First-principles data

## orthorhombic Cu3NbS2Se2 [Cmm2], substitutional W on the Nb site (W(Nb)), at the allowed chemical potentials that minimize its formation energy
r²SCAN with HSE06 band edges results
remark: further charges may be stable
formation energy for EF in the middle of the band gap: 0.47 eV

## Ba2ScAsO6 [Fm-3m], at 600 K
DFT-r2SCAN results
upper cut-off frequency enclosing 50% of the integrated spectral thermal conductivity κ(ω) for 100 nm grains: 86 cm⁻¹
upper cut-off frequency enclosing 90% of the integrated spectral thermal conductivity κ(ω) for 100 nm grains: 278 cm⁻¹

## hexagonal BHf2Sn [P63/mmc], spin-orbit: if heavy
the bands' velocities (r²SCAN, with PBEsol's spin-orbit correction) results
plasma energy ħω_p (r2SCAN): 4.20 eV

## tetragonal InPS4 [I-4], H at an interstitial site (H(i)), at the allowed chemical potentials that minimize its formation energy
r²SCAN with HSE06 band edges results
formation energy at the VBM for charge state +1: -0.33 eV
formation energy at the VBM for charge state 0: 1.97 eV
formation energy at the VBM for charge state -1: 3.79 eV

## monoclinic I2PdPo [P21/m]
r²SCAN+rVV10 results
calculated smallest direct band-gap energy Eg,dir: 0.75 eV
calculated band gap including spin-orbit coupling: 0.00 eV

## rhombohedral Cd3Hg2S5 [R3m], under uniaxial strain of -3% in the [0001] direction
DFT-PBEsol results
E(ε) − E(0): 4.609 meV/atom
tension-positive uniaxial stress: -1.913 GPa

## trigonal GeI6Mn2 [P-31m], 2D sheet, N = 2 layers
r²SCAN+rVV10 results
remark: not the ground state
net magnetic moment μ: 1.11 Bohr magnetons per atom

## FeAlW2O8 [P-1]
r²SCAN+U shifted to the HSE06 gap results
calculated absorption onset energy minus bandgap: 0.04 eV
direct absorption onset at α = 10 μm⁻¹: 1.25 eV
589 nm absorption coefficient due to k-conserving transitions: 4.3 per μm
ideal PCE at 0.5 μm absorber thickness (direct transitions only): 31.6 %

## monoclinic Cs3F6V [P21/c]
r²SCAN+U results
energy above hull (E_hull): 0.0 meV/atom
D_calc: 4.42 g/cm^3

## K2NaTlF6 [Fm-3m]
DFT-r2SCAN results
remark: has imaginary modes
ε∞: 2.10
index of refraction: 1.45
birefringence magnitude: 0.000
electronic zero-frequency reflectivity R(0): 0.034
high-frequency polarizability α∞: 10.5 Å³ per formula unit
ωLO,max: 503 cm⁻¹

## Sr3LaCo2Ta2O12 [Pm]
r²SCAN+U results
D_calc: 7.06 g/cm^3

## kesterite AgCuSe4SnZn, substitutional Sb on the Sn site (Sb(Sn))
r²SCAN+rVV10 with HSE06 band edges results
ε(+/0) − Ev: 0.47 eV
donor ionization energy (+/0): 0.32 eV

## C13H16N4O7 [P-1]
r²SCAN+rVV10 results
2p-projected electron count per N site in the occupied bands: 3.8
DOS-weighted average of E − E_VBM over occupied N 2p states: -4.65 eV

## monoclinic lanthanum diselenide [P21/c]
r²SCAN+SOC results
remark: The undoped crystal's own electrons and holes change the coefficient by 10 μV/K or more up to 10¹⁸ per cm³ at 600 K and up to 10¹⁹ at 900 K, and the second set's often at heavier doping and lower temperature too. Those values hang on the gap, and on giving electrons and holes the same relaxation time. r2SCAN usually makes a gap too narrow. HSE06 gives these bands a gap of 0.66 eV
intrinsic thermopower at 300 K: 290 μV/K
intrinsic thermopower at 600 K: 206 μV/K
intrinsic thermopower at 900 K: 167 μV/K

## cubic Rh(100) on a cubic HoTl(100) substrate, lattice match 3
r²SCAN+rVV10 results
W_sep: 4.95 J/m^2
shortest film–substrate distance: 2.77 Å
work function of Rh minus that of HoTl: 1.67 eV

## monoclinic Ag2Br2Cl2Hg [C2], [001], [010] shear strain component = +2.25%
MACE-MPA-0 (machine-learned potential) results
E(ε) − E(0): 0.305 meV/atom
σ_shear: 0.131 GPa

## orthorhombic CuHg2InS4 [Pmn21], substitutional F on the S site (F(S)), Wyckoff position 2a (0, 0.16, 0.65)
DFT-HSE06 results
ε(+/0) − Ev: 0.72 eV
donor ionization energy (+/0): 0.00 eV

## orthorhombic Cu2ScSi [Cmcm]
DFT-r2SCAN results
reflectivity for light of wavelength 450 nm: 53 %
reflectivity for light of wavelength 550 nm: 54 %
reflectivity for light of wavelength 633 nm: 54 %
reflectivity for light of wavelength 650 nm: 54 %

## cubic AuMgPtSc [F-43m]
DFT-r2SCAN results
remark: doubtful: two programs disagree under PBEsol
bulk resistivity at room temperature: 12.0 μΩ cm

## orthorhombic Cl8MnPb3 [C222]
r²SCAN+U+rVV10 shifted to the HSE06 gap results
index of refraction for a-polarized light (589 nm): 2.02
refractive index n along [010] at λ = 589 nm: 1.99
refractive index n in the crystallographic c direction at λ = 589 nm: 2.09

## tetragonal NPtRhSr2 [P4/mmm]
DFT-r2SCAN results
reflectivity for light of wavelength 450 nm: 51 %
reflectivity for light of wavelength 550 nm: 52 %
reflectivity for light of wavelength 633 nm: 50 %
reflectivity for light of wavelength 650 nm: 50 %

## orthorhombic SSeSn2 [Pmn21]
r²SCAN+rVV10 and r²SCAN results
maximum longitudinal piezoelectric modulus e: 0.35 C/m²
maximum longitudinal piezoelectric coefficient d33*: 14.4 pC/N
max. piezo charge constant d (shear mode): 17.0 pC/N
hydrostatic charge coefficient dh (absolute value): 3.5 pC/N
piezoelectric voltage constant g33 maximized over crystal orientation: 63.3 mV m/N
max. thickness-mode k²: 1.0 %

## monoclinic C26H19N3O6 [C2]
r²SCAN+rVV10 results
mean Bader effective charge QB of C: 0.33 e
mean Bader effective charge QB of H: 0.15 e
mean Bader effective charge QB of O: -1.23 e
mean Bader effective charge QB of N: -1.33 e

## NiAs-type chromium(II) selenide
DFT-r2SCAN results
atomic volume: 19.2 Å^3/atom
experiment: volume 17.97 Å³/atom (diffraction)

## rhombohedral AlF6InNa2 [R3]
r²SCAN shifted to the HSE06 gap results
long-wavelength refractive index: 1.56
ε∞: 2.43
n at 589 nm: 1.59
double refraction at long wavelengths: 0.011
birefringence (λ = 589 nm): 0.020
Abbe number: 24

## tetragonal CsKSi2 [I41/acd]
DFT-HSE06 results
calculated smallest direct band-gap energy Eg,dir: 1.96 eV

## tetragonal AcBa2F8Tl [I-4m2]
r²SCAN+SOC results
r2SCAN+SOC band gap: 5.22 eV

## trigonal F6Ni2Pd [P-31m]
r²SCAN+U results
mean Ni spin magnetic moment including the spin polarization it induces: 2 Bohr magnetons
mean Pd spin magnetic moment including the spin polarization it induces: 2 Bohr magnetons

## orthorhombic CdCeCsSe3 [Cmcm], T/K = 300
r²SCAN+rVV10 results
upper cut-off frequency enclosing 50% of the integrated spectral thermal conductivity κ(ω) for 100 nm grains: 44 cm⁻¹
upper cut-off frequency enclosing 90% of the integrated spectral thermal conductivity κ(ω) for 100 nm grains: 132 cm⁻¹

## tetragonal Ag2AlBSe4 [I-4], Al vacancy defect (Vac(Al))
DFT-HSE06 results
ε(2+/+) − Ev: 0.36 eV
Ec − ε(2+/+): 2.00 eV
ε(+/-) − Ev: 0.66 eV
Ec − ε(+/-): 1.71 eV
ε(-/2-) − Ev: 0.93 eV
Ec − ε(-/2-): 1.44 eV

## M'-type gadolinium tantalate
DFT-r2SCAN results
5d-projected electron count per Gd site in the occupied bands: 1.1
DOS-weighted average of E − E_VBM over occupied Gd 5d states: -2.76 eV
4f-projected electron count per Gd site in the occupied bands: 7.1
DOS-weighted average of E − E_VBM over occupied Gd 4f states: -1.99 eV
5d-projected electron count per Ta site in the occupied bands: 2.3
DOS-weighted average of E − E_VBM over occupied Ta 5d states: -3.44 eV

## orthorhombic Br2CdTeZn [Imm2]
DFT-r2SCAN results
net magnetic moment μ: 0.00 Bohr magnetons per atom